{"compound": "Ta4NbSn", "space_group": "C2/m", "method": "r2SCAN meta-GGA", "Re(ε) at 633 nm": 2.8, "dielectric loss factor ε″ at 633 nm wavelength": 24}
{"compound": "Ag2CdSiTe2Se2", "space_group": "C2", "method": "r2SCAN+rVV10", "stiffness matrix element C46 [GPa]": -0.8}
{"compound": "Ru2TaGe", "space_group": "I4/mmm", "method": "r2SCAN meta-GGA", "mass density [g/cm^3]": 12.86, "E_hull (compound itself excluded from the hull) [meV atom⁻¹]": 78, "cohesive energy [eV atom⁻¹]": 6.44, "electronic density of states at the Fermi level N(EF) [per eV per atom]": 0.43}
{"compound": "TlAgBeF4", "space_group": "P2_1/m", "method": "HSE06 hybrid DFT", "calculated band-gap energy [eV]": 4.28}
{"compound": "YZrRu2", "space_group": "P4/mmm", "method": "r2SCAN meta-GGA", "400–700 nm absorption cross section per volume of a sphere in water in the small-particle limit [μm²/μm³]": 13, "700–1350 nm absorption cross section per volume of a sphere in water in the small-particle limit [μm²/μm³]": 6.6}
{"compound": "film of cubic CdTe(111)B on monoclinic Te2O5(100)", "method": "r2SCAN+rVV10", "work of separation (WoS) [J/m^2]": 1.19, "shortest film–substrate distance [Å]": 1.87, "interface dipole potential [eV]": -2.43}
{"compound": "P2TeO6F2", "space_group": "P-3", "method": "HSE06 hybrid DFT", "calculated monolayer bandgap Eg [eV]": 5.26}
{"compound": "MnPd2Ag", "space_group": "P4/mmm", "method": "r2SCAN meta-GGA", "ρλ figure of merit along the worst transport axis [×10⁻¹⁶ Ω m²]": 13.2, "transport spin polarization [%]": 38}
{"compound": "β-Nb3Br8", "method": "HSE06+D3", "calculated Eg^dir [eV]": 1.21, "expt.": "optical gap = 0.37 eV (layer-dimerized low-temperature phase, single crystal, FTIR transmission spectroscopy)"}
{"compound": "PbTi2SiO6", "space_group": "Fm-3m", "system": "at 8 GPa", "method": "SevenNet-0 (machine-learned potential)", "average volume per atom [Å^3/atom]": 11.5}
{"compound": "AuAg4In", "space_group": "Pm", "method": "optB88-vdW", "calculated band-gap energy [eV]": 0.00}
{"compound": "Ga7AlTeSe7", "space_group": "P3m1", "method": "MACE-MPA-0+D3(BJ) (machine-learned potential)", "lowest zone-centre optic mode frequency (negative when imaginary) [cm-1]": 15.72}
{"compound": "Zr3Pd2Al", "space_group": "P4/mmm", "method": "r2SCAN meta-GGA", "ρλ figure of merit along the worst transport axis [×10⁻¹⁶ Ω m²]": 11.6}
{"compound": "SrCu2O4", "space_group": "I4_1/a", "system": "native strontium interstitial (Sr_{i})", "method": "r2SCAN with HSE06 band edges", "remark": "further charges may be stable", "ZPL energy for electron capture by the +2 charge state [eV]": 1.63, "relaxation energy E_rel (electron capture, initial charge +2) [eV]": 0.95, "PL peak position for radiative electron capture by the +2 charge state [eV]": 0.68, "300 K emission peak width (FWHM) for capture of a CBM electron by the +2 charge state [eV]": 0.53}
{"compound": "MgGeP2", "space_group": "P-4m2", "method": "r2SCAN meta-GGA", "hull distance [meV atom⁻¹]": 72, "cohesive energy [eV atom⁻¹]": 3.42, "mass density [g/cm^3]": 3.00, "expt.": "MgGeP2 (sphalerite, F-43m): density = 2.92 g/cm³ (298 K, X-ray)"}
{"compound": "YCoTeO6", "space_group": "P-31c", "system": "at 600 K", "method": "r2SCAN+U", "third- to second-order force ratio F3/F2 in percent at classical thermal displacements": 18, "percentage share of four-phonon interactions in the scattering of heat-conducting phonons": 5, "off-diagonal contribution to lattice thermal conductivity in percent": 6}